Formula  Symmetry  System  Functional  Result  experiment
Re2RuC  P-6m2  -  r²SCAN  volume 12.1 Å³/atom  -
LiLuTl  P63/mmc  -  r²SCAN  bulk modulus 53 GPa  -
Co3Cr2F15  C2/c  -  r2SCAN+U  largest atomic moment 3.10 μB; magnetisation 0.00 T; lead of parallel spins over the best other order -81 meV per magnetic atom  -
hexagonal hafnium diboride  -  -  PBEsol  volume 9.7 Å³/atom  volume 9.90 Å³/atom (diffraction)
CaPbSe2  R-3m  -  rev-vdW-DF2  density 6.08 g/cm³; energy above competing phases 25 meV/atom  -
KNbS2  P63/mmc  -  r2SCAN, harmonic  mean force constant of K by r2SCAN 50 N/m  -
LiMgAuGe  F-43m  -  PBE  volume 16.8 Å³/atom  -
Cs2GeI2Br2  I4/mmm  -  r2SCAN+rVV10  volume 40.9 Å³/atom  -
LaCd2SbO6  P42/n  -  an optimally tuned hybrid with spin-orbit coupling  calculated band gap 3.45 eV  -
TiMn4Ga2Sn  I4/mmm  -  r2SCAN+rVV10  volume 15.3 Å³/atom  -
NaTl3S4  I422  -  r²SCAN  density 6.30 g/cm³; energy above competing phases 38 meV/atom; cohesive energy 2.87 eV/atom  -
GeSb2S4  -  2D slab, two stacked monolayers, same orientation, sulfur above deeper-lying sulfur  LDA  density of states within about 0.2 eV of the Fermi level 0.109 states/eV per atom  -
δ-GaSe  P63mc  sheet, 2 layers  PBE+D4  cleavage energy 0.34 J/m2  -
Sr3Cr2O5  Immm  -  r²SCAN  energy of formation -2.62 eV/atom  -
layered LiVO2  -  -  r²SCAN  density 4.25 g/cm³; energy above competing phases 32 meV/atom; cohesive energy 5.53 eV/atom  density 4.4 g/cm³
rock-salt lanthanum arsenide  -  -  r²SCAN  energy of formation -1.84 eV/atom  formation enthalpy -73 kcal/mol (NaCl structure)